Computed values

Calculations on Rb$_{2}$ScSi$_{4}$O$_{10}$F [I4/m] with DFT-r2SCAN yield a hole effective mass m$_{h}$* in the (001) plane of 3.0 m0 and a c-axis hole mass m$_{h}$,c of 22 m0.
With DFT-PBEsol, we obtain for In2BNAs2 [Cm] a bulk modulus B$_{0}$ of 89 GPa.
With r²SCAN+U+rVV10, we obtain for Tl$_{5}$V$_{2}$Cl$_{12}$ (thallium vanadium chloride) [P-1] a net spin moment of 0.00 μB per atom.
Calculations on an atomically thin sheet of InAlCl$_{6}$ (indium aluminum chloride) [C2] (thickness 1 layer) with HSE06+D3 yield a cleaving energy of 0.13 J/m^2.
Calculations on LaCu$_{2}$Ge$_{2}$ (lanthanum copper germanide) [I4/mmm] with DFT-r2SCAN yield an electron-phonon resistivity at 300 K of 15.0 μΩ-cm.
With r²SCAN+rVV10, we obtain for Pm-3m strontium titanate (100)/Pbca zinc monoantimonide (100) an interface separation energy of 0.397 J/m^2, a shortest interatomic distance across the interface of 2.13 Å and an interfacial dipole shift of -2.07 eV.
With r²SCAN+rVV10, we obtain for Ba$_{2}$LaGaTe$_{5}$ (barium lanthanum gallium telluride) [Cmc2$_{1}$] an electron DOS effective mass of 0.28 m0, an effective DOS N$_{c}$ (T = 300 K) of 3.6e+18 cm⁻³, a splitting between the lowest and second-lowest conduction bands of 0.46 eV, an effective mass of a hole (m*$_{h}$) of 0.66 m0, a hole DOS effective mass of 0.95 m0 and a hole effective density of states (Nv) at 300 K of 2.3e+19 cm⁻³.
Calculations on intermetallic Nb$_{2}$Al [I4/mmm] (keeping the Nb$_{2}$In lattice) with DFT-r2SCAN yield a Debye temperature from elastic constants of 349.7 K.
With WC, we obtain for the (110) surface of Hf2ZrCoCu2Al3 [Amm2] (3.7 Å film) (remark: doubtful: it includes the strain energy of another functional's geometry) a surface energy per unit area of 2.42 J/m^2.
With DFT-HSE06, we obtain for FrNaH2 [P4/nmm] a calculated band gap of 3.45 eV.
Calculations on Ba$_{2}$Y$_{2}$(CN$_{2}$)$_{5}$ [C2/m] with DFT-HSE06 yield a calculated band gap of 3.37 eV.
Calculations on SrTb2S4 [Pnma] (at 300 K) with DFT-r2SCAN yield a median heat-carrier speed in the most thermally conductive direction of 1.6 km/s and a median lifetime of heat-carrying phonons along the direction of highest thermal conductivity of 8.5 ps.
Calculations on MoB$_{2}$O$_{6}$ [Pmn2$_{1}$] with AFQMC on cohesion (with the RPA's size correction) yield an AFQMC atomization energy per atom of 6.09 eV atom⁻¹ and a relative correlation contribution to the cohesive energy of 40 %.
With DFT-r2SCAN, we obtain for NbVSi [Pnma] a calculated band gap of 0.00 eV.
Calculations on intermetallic Ti$_{2}$CuAl$_{5}$ [Cmmm] with DFT-PBEsol yield a min. optical phonon freq. at Γ (imag. as negative) of 139.1 cm-1, a λ$_{e}$-ph of 0.163 and a conduction-electron mean free path at 300 K of 17.00 nm.
Calculations on Be2SnSiAs4 [I-4] (+1.6% biaxial strain in the (110) plane) with DFT-PBEsol yield a volume of 20.8 Å³/atom.
With r²SCAN+rVV10, we obtain for C$_{3}$H$_{6}$N$_{2}$O [I4$_{1}$/a] a hull distance of 110 meV atom⁻¹, a crystal binding energy relative to isolated atoms of 4.48 eV atom⁻¹ and a mass density of 1.55 g/cc.
With DFT-r2SCAN, we obtain for intermetallic BaZn$_{2}$ [C2/c] a single-axis rms displacement u$_{rms}$ (Ba, 298 K) of 0.143 Å and a single-axis rms displacement u$_{rms}$ (Zn, 298 K) of 0.149 Å.
With DFT-HSE06, we obtain for CaMn$_{2}$O$_{2}$(PO$_{4}$)$_{2}$ [Fddd] an optical permittivity ε$_{opt}$ of 5.15, an index of refraction (n) of 2.27, a birefringence of 0.543, a below-bandgap Fresnel reflectance of 0.151 and an electronic part of the polarisability (α$_{el}$) of 21.9 Å³ per formula unit.
With r²SCAN+rVV10 with HSE06 band edges, we obtain for I4/mmm Ca4Bi2O(001) on Fd-3m Ge(111) a VBM of the film relative to the substrate of -0.476 eV and a CBM of the film relative to the substrate of -0.224 eV.
Calculations on Zr3Pd12In [P4/mmm] with DFT-r2SCAN yield a mean Bader charge on zirconium atoms of 1.81 e, a mean Bader charge on palladium atoms of -0.52 e and a mean Bader charge on indium atoms of 0.81 e.
With DFT-HSE06, we obtain for a S–W defect pair (S$_{O}$–W$_{Hf}$) in baddeleyite-type hafnium oxide (remark: some electrons of S_O–W_Hf(-4) may be the host's own; some electrons of W_Hf(-3) may be the host's own; a level of S_O–W_Hf may be missing) an E$_{bind}$ (> 0 is attractive) for S$_{O}^{-}$ + W$_{Hf}^{3-}$ ⇌ (S$_{O}$-W$_{Hf}$)$^{4-}$ of 1.47 eV.
With DFT-r2SCAN, we obtain for YRhPO [P4/nmm] a V$_{zz}$(O) of 0.94 ×10²¹ V/m², an O quadrupolar asymmetry parameter η$_{Q}$ of 0.00, a magnitude of the O quadrupole coupling constant of 0.584 MHz and an O NQR frequency ν$_{NQR}$ (highest line) of 0.175 MHz.
With DFT-r2SCAN, we obtain for La$_{2}$Rh$_{3}$C$_{2}$ (lanthanum rhodium carbide) [P6$_{3}$/mmc] a net spin moment of 0.00 μB per atom.
With DFT-r2SCAN, we obtain for RbNa(O2)2 [P-1] a m$_{h}$* at 12° from [10−1] of 6.9 m0 and a m$_{h}$* at 11° from [111] of 24 m0.
With DFT-r2SCAN, we obtain for zinc thiogallate [P-42m] (remark: signs depend on the cell's orientation) a nonlinear optical coefficient d$_{14}$ of 13.2 pm/V.
With DFT-r2SCAN, we obtain for intermetallic TaFeCo [Imma] a V$_{zz}$(Co) of -3.59 ×10²¹ V/m², a Co quadrupolar asymmetry parameter η$_{Q}$ of 0.15, a magnitude of the Co quadrupole coupling constant of 36.5 MHz and a Co NQR frequency ν$_{NQR}$ (highest line) of 7.80 MHz.
With r²SCAN+rVV10, we obtain for Rb$_{3}$Pu$_{2}$ZrSe$_{6}$ (rubidium plutonium zirconium selenide) [C2/m] a net magnetization of 0.35 T and a spin polarization ratio at the Fermi level of 100 %.
Calculations on fibrous red phosphorus (P) (T = 300 K) with r²SCAN+rVV10 yield a lattice thermal conductivity along the a axis of 4.2 W/mK, a phonon thermal conductivity along b of 12 W/mK and a c-axis lattice thermal conductivity of 3.6 W/mK. Experimentally, P (Cmce) has a thermal conductivity of 28 W/(m K) (along c, 300 K, beam-offset time-domain thermoreflectance). Experimentally, P (white (alpha, bcc), I-43m) has a thermal conductivity of 0.00235 W/(cm K) (300 K, recommended value).
Calculations on a Ca-site vacancy (V$_{Ca}$) in wollastonite-1A (calcium metasilicate) (atomic position 2i: 0.03, 0.25, 0.01) with r²SCAN with HSE06 band edges yield a N$_{unpaired}$ (q = -1) of 1 and a N$_{unpaired}$ (q = -2) of 0.00.
With DFT (LDA), we obtain for intermetallic CaScMg$_{4}$Cu$_{4}$ [P-1] an average DOS within approximately ±0.2 eV of the Fermi level of 0.557 states/eV per atom.
With r²SCAN+rVV10, we obtain for C$_{15}$H$_{15}$N$_{5}$O$_{3}$Zn [P-1] a number of electrons in occupied 3d states per Zn atom of 9.9, an occupied Zn 3d band center relative to the valence band maximum of -4.86 eV, a number of electrons in occupied 2p states per C atom of 2.7, an occupied C 2p band center relative to the valence band maximum of -5.45 eV, a number of electrons in occupied 2p states per O atom of 4.8 and an occupied O 2p band center relative to the valence band maximum of -3.67 eV.